{"formula": "cubic AlIrHf", "sg": "F-43m", "xc": "DFT-r2SCAN", "volume [Å³/atom]": 19.3}
{"formula": "cubic GaNiGe", "sg": "F-43m", "xc": "DFT-r2SCAN", "volume [Å³/atom]": 14.8}
{"formula": "zircon-type VYbO4", "xc": "PBE+U", "formation energy [eV/atom]": -2.87}
{"formula": "orthorhombic PdCaSi", "sg": "Imm2", "xc": "DFT-r2SCAN", "mean Bader charge (Ca) [e]": 1.37, "mean Bader charge (Pd) [e]": -1.01, "mean Bader charge (Si) [e]": -0.37}
{"formula": "orthorhombic TiAu2Si", "sg": "Cmcm", "xc": "DFT-r2SCAN", "density [g/cm³]": 11.99, "energy above competing phases [meV/atom]": 28, "cohesive energy [eV/atom]": 4.42, "states at Fermi level [per eV per atom]": 0.44}
{"formula": "triclinic C30H22Fe2N4O4", "sg": "P-1", "xc": "r²SCAN+rVV10", "field gradient Vzz (Fe) [×10²¹ V/m²]": 11.6, "field gradient's asymmetry (Fe)": 0.08}
{"formula": "YMoN3", "sg": "Cmcm", "case": "at 600 K", "xc": "DFT-r2SCAN", "median free path (heat carriers) [nm]": 18, "median speed (heat carriers) [km/s]": 3.4, "median lifetime (heat carriers) [ps]": 4.8}
{"formula": "C16H10Cl4O6Zn", "sg": "P-1", "case": "S on O's site, site 2i at 0.17 0.54 0.57, in equilibrium with the phases into which the crystal would decompose", "xc": "r²SCAN+rVV10 with HSE06 band edges", "remark": "Its formation energy is below zero at every Fermi level, so either the crystal takes up this defect in bulk, or a competing phase that would limit it isn't listed", "formation energy with Fermi level at valence band top (charge 0) [eV]": -0.20}
{"formula": "La2RhZn16", "sg": "R3m", "xc": "linear response in r²SCAN", "electron-phonon coupling λ": 0.513}
{"formula": "orthorhombic AgTbBaTe3", "sg": "Cmcm", "xc": "r²SCAN+rVV10 and r²SCAN", "electron Frohlich coupling": 1.38, "electron polaron binding [meV]": 24, "electron polaron mass [m_e]": 0.73, "hole Frohlich coupling": 1.10, "hole polaron binding [meV]": 19, "hole polaron mass [m_e]": 0.42}
{"formula": "amorphous Si91B9 oxynitride with 36% N", "xc": "r²SCAN with HSE06's shift", "remark": "a learned potential made the glass", "calculated Tauc gap [eV]": 5.305, "refractive index at 633 nm": 1.640}
{"formula": "triclinic W2BiCuO8", "sg": "P1", "xc": "DFT-HSE06", "calculated smallest direct gap [eV]": 2.373, "observed": "smallest direct gap 1.91 eV (powder, UV-visible absorption)"}
{"formula": "monoclinic Cu4Mg7La3", "sg": "C2/m", "xc": "DFT-r2SCAN", "remark": "metallic, and in good metals electrons carry most of the heat", "bulk over shear modulus": 3.89, "longitudinal sound speed [km/s]": 3.86, "transverse sound speed [km/s]": 1.69, "mean sound speed [km/s]": 1.91, "Debye temperature [K]": 201, "minimum lattice thermal conductivity [W/(m K)]": 0.51}
{"formula": "ZrAgZn", "sg": "C2/m", "xc": "DFT-r2SCAN", "field gradient Vzz (Zr) [×10²¹ V/m²]": -5.22, "field gradient's asymmetry (Zr)": 0.74, "quadrupole coupling size (Zr) [MHz]": 22.2, "highest NQR line (Zr) [MHz]": 6.14, "field gradient Vzz (Ag) [×10²¹ V/m²]": 5.44, "field gradient's asymmetry (Ag)": 0.79}
{"formula": "orthorhombic ZnRhZr2", "sg": "Amm2", "xc": "DFT-r2SCAN", "resistivity times mean free path along worst axis [×10⁻¹⁶ Ω m²]": 48.2}
{"formula": "tetragonal Mn5VNb2B2", "sg": "P4/mbm", "xc": "DFT-r2SCAN", "quadrupole coupling size (V) [MHz]": 1.94, "highest NQR line (V) [MHz]": 0.416, "field gradient Vzz (B) [×10²¹ V/m²]": -0.36, "field gradient's asymmetry (B)": 0.03, "quadrupole coupling size (B) [MHz]": 0.357, "highest NQR line (B) [MHz]": 0.178}